{"compound": "ferroelectric LiNbO3", "space_group": "R3c", "system": "Zr on Li's site", "method": "DD-RSH-CAM", "zero phonon line (hole capture at charge +2) [eV]": 4.69, "relaxation energy (hole capture at charge +2) [eV]": 0.73, "mean phonon energy (hole capture at charge +2) [meV]": 97, "lower bound on the Huang Rhys factor (hole capture at charge +2)": 7.5, "classical barrier to nonradiative capture (hole capture at charge +2) [eV]": 5.35, "emission peak if radiative (hole capture at charge +2) [eV]": 3.96}
{"compound": "rhombohedral Sr2RhP", "space_group": "R3m, rhombohedral", "method": "r2SCAN+rVV10", "wavelength (dip in reflectance) [nm]": 580, "reflectance (dip in reflectance) [%]": 40}
{"compound": "monoclinic La3Ru2Ga3", "space_group": "C2/m, monoclinic", "method": "r2SCAN", "elastic constant (C11) [GPa]": 103, "elastic constant (C12) [GPa]": 63.5, "elastic constant (C13) [GPa]": 29.3, "elastic constant (C22) [GPa]": 134, "elastic constant (C23) [GPa]": 41.3, "elastic constant (C33) [GPa]": 130}
{"compound": "orthorhombic Co3Au2AgPb2", "space_group": "Amm2, orthorhombic", "method": "r2SCAN", "volume [Å³/atom]": 18.7}
{"compound": "cubic YIr3B", "space_group": "Pm-3m, cubic", "method": "r2SCAN+rVV10", "formation energy [eV/atom]": -0.68}
{"compound": "monoclinic ordered TiS1.5Se0.5", "space_group": "Pm, monoclinic", "method": "N12", "density of states within about 0.2 eV of the Fermi level [states/eV per atom]": 0.208}
{"compound": "orthorhombic LaInSe2", "space_group": "Amm2, orthorhombic", "method": "r2SCAN with spin–orbit coupling", "remark": "The undoped crystal's own electrons and holes change the coefficient by 10 μV/K or more up to 10¹⁸ per cm³ at 300 K, up to 10¹⁹ at 600 K and up to 10²⁰ at 900 K, and the second set's often at heavier doping and lower temperature too. Those values hang on the gap, and on giving electrons and holes the same relaxation time. r2SCAN usually makes a gap too narrow. HSE06 gives these bands a gap of 0.32 eV", "undoped Seebeck coefficient (a, 300 K) [μV/K]": 114, "undoped Seebeck coefficient (a, 600 K) [μV/K]": 77, "undoped Seebeck coefficient (a, 900 K) [μV/K]": 65, "undoped Seebeck coefficient (b, 300 K) [μV/K]": -47, "undoped Seebeck coefficient (b, 600 K) [μV/K]": 1, "undoped Seebeck coefficient (b, 900 K) [μV/K]": 31}
{"compound": "cubic Co2FeAl", "space_group": "Fm-3m, cubic", "system": "-1.5% [111] uniaxial strain", "method": "LDA", "density of states within about 0.2 eV of the Fermi level [states/eV per atom]": 0.394, "mean Fermi velocity [10⁵ m/s]": 4.598, "spin polarisation near the Fermi level [%]": 16.04, "largest spin moment on one atom [μB]": 2.622, "expt.": "CoFe0.5Al0.5 (Pm-3m): ordered moment = 2.68 μB (film, 10 nm, for Fe, 300 K, XMCD sum rules)"}